First-principles data

r2SCAN meta-GGA gives Ba3Ag4Ge4 (space group Immm) an elastic constant (C11) of 95.1 GPa, an elastic constant (C12) of 28.9 GPa, an elastic constant (C13) of 38.2 GPa, an elastic constant (C22) of 76.2 GPa, an elastic constant (C23) of 36.6 GPa and an elastic constant (C33) of 90.0 GPa.
r2SCAN+rVV10 predicts that SnBiTe3 (space group P-31m) has a lattice constant a of 7.512 Å, a lattice constant c of 7.424 Å, a density of 6.503 g/cm³, a mean distance to the nearest neighbour of 2.847 Å and a mean distance from Sn to its 4 nearest neighbours of 2.762 Å.
r2SCAN+rVV10 with HSE06 band edges gives an Im-3m Li(100) contact to P4/nmm BiOF(001) (remark: this method failed a lab check: a barrier's change between two metals on one substrate) an electron barrier of 0.509 eV and a hole barrier of 3.69 eV.
r2SCAN meta-GGA gives Sc2YLa (space group No. 65) a field gradient Vzz (Sc) of 2.16 ×10²¹ V/m², a field gradient's asymmetry (Sc) of 0.04, a quadrupole coupling size (Sc) of 11.5 MHz and a highest NQR line (Sc) of 2.46 MHz.
DFT (PBEsol) predicts that a neutral carbon-site vacancy (site 3 of 6) in Si2C3 (space group No. 8) (Si-rich case, periodic cell with 50 atoms) has a defect formation energy of 3.55 eV.
r2SCAN meta-GGA gives NiNb2O6 (space group P42/mnm) a highest vibration at Γ, without the longitudinal shift of 851 cm⁻¹. In the lab, NiNb2O6 (columbite, orthorhombic, Pbcn) shows a highest zone-centre phonon of 882 cm⁻¹ (powder, 300 K, micro-Raman).
r2SCAN meta-GGA gives the (11-20) facet of AgBa3SbO6 (space group No. 167) a surface ionization energy of 3.31 eV.
PBEsol+U gives TiZnLa2O6 (space group No. 148) a volume of 11.8 Å³/atom. In the lab, TiZnLa2O6 (P21/c) shows a volume of 12.33 Å³/atom (diffraction).
r2SCAN+rVV10 gives C10S2Cl6 (space group No. 7) a mean Bader basin volume (C) of 8.8 Å³, a mean Bader basin volume (S) of 24.4 Å³ and a mean Bader basin volume (Cl) of 27.6 Å³.
HSE06+SOC predicts that hole-type charge carriers in InGeO3 (space group No. 162) has a highest power factor over relaxation time (with a coefficient of at least 100 microvolt per K, 300 K) of 12 ×10¹⁰ W/(m K² s).
r2SCAN+rVV10 with HSE06 band edges gives a P6/mmm YSi2(10-10) contact to P42/nmc ZrO2(001) (remark: this method failed a lab check: a barrier's change between two metals on one substrate) an electron barrier of 1.22 eV and a hole barrier of 4.47 eV.
r2SCAN meta-GGA predicts that Ba2InGa (space group P4/mmm) has a resistivity times mean free path along worst axis of 484 ×10⁻¹⁶ Ω m².
r2SCAN meta-GGA gives PuCl3 (space group No. 176) (remark: doubtful) a density of states within about 0.4 eV of the Fermi level of 0.799 states/eV per atom and a spin polarisation near the Fermi level of 100 %.
SG4 gives Ba3SiS (space group No. 74) a transverse speed of sound in a polycrystal of 1.577 km/s and an elastic Debye temperature of 156.1 K.
r2SCAN+rVV10 gives P63/mmc Ru(0001) covered by P42/mnm RuO2(101) a work of separation of 3.14 J/m², a shortest distance across of 1.93 Å and a contact potential of 0.145 eV.
r2SCAN meta-GGA gives V5P3N (space group No. 193) a shear modulus of 105 GPa, a Young's modulus of 267 GPa, a Poisson ratio of 0.28, a density of 5.86 g/cm³, a hydrostatic bulk modulus of 200 GPa and a universal anisotropy index of 0.23.
r2SCAN+U predicts that Na2GaCrO4 (space group P2/m) has a hole mass (along b) of 2.0 m_e and a hole mass (at 8° from the normal to the bc plane) of 26 m_e.
r2SCAN meta-GGA gives SnLiF3 (space group No. 160) an energy above hull of 17 meV/atom, a cohesive energy of 4.19 eV/atom, a density of 4.53 g/cm³ and a formation energy with spin-orbit coupling of -2.689 eV/atom.
r2SCAN meta-GGA gives InHgCsBr6 (space group No. 149) (remark: without LO-TO splitting) a top optical phonon of 181 cm-1.
r2SCAN+U predicts that Ni2Ge3O8 (space group No. 12) (remark: without scattering by spins) has a lattice thermal conductivity along a at 300 K by the Boltzmann equation in r2SCAN+U of 13.70 W/(m K), a lattice thermal conductivity along b at 300 K by the Boltzmann equation in r2SCAN+U of 19.00 W/(m K), a lattice thermal conductivity along c at 300 K by the Boltzmann equation in r2SCAN+U of 22.64 W/(m K), a lattice thermal conductivity in its best direction at 300 K by the Boltzmann equation in r2SCAN+U of 23.02 W/(m K) and a mean lattice thermal conductivity with one isotope of each element at 300 K by the Boltzmann equation in r2SCAN+U of 18.95 W/(m K).
r2SCAN with HSE06 band edges gives niobium at the hafnium position in HfCu2Se3 (space group No. 12) a zero phonon line (electron capture at charge +1) of 0.65 eV, a relaxation energy (electron capture at charge +1) of 0.15 eV, a mean phonon energy (electron capture at charge +1) of 22 meV, a lower bound on the Huang Rhys factor (electron capture at charge +1) of 6.6, a classical barrier to nonradiative capture (electron capture at charge +1) of 0.42 eV and an emission peak if radiative (electron capture at charge +1) of 0.50 eV.
r2SCAN meta-GGA predicts that Ga5PtIr4 (space group No. 123) has a permittivity at 633 nm (ε1) of -1.9 and a permittivity at 633 nm (ε2) of 13.
DFT-LDA predicts that the (001) facet of Pt4Co3Fe2 (space group No. 12) (15.0 Å thick film) (remark: doubtful: it includes the strain energy of another functional's geometry) has a surface energy of 3.21 J/m2.
r2SCAN+SOC predicts that Mo2TiTaP4 (space group No. 38) has a density of states within about 0.2 eV of the Fermi level of 0.345 states/eV per atom.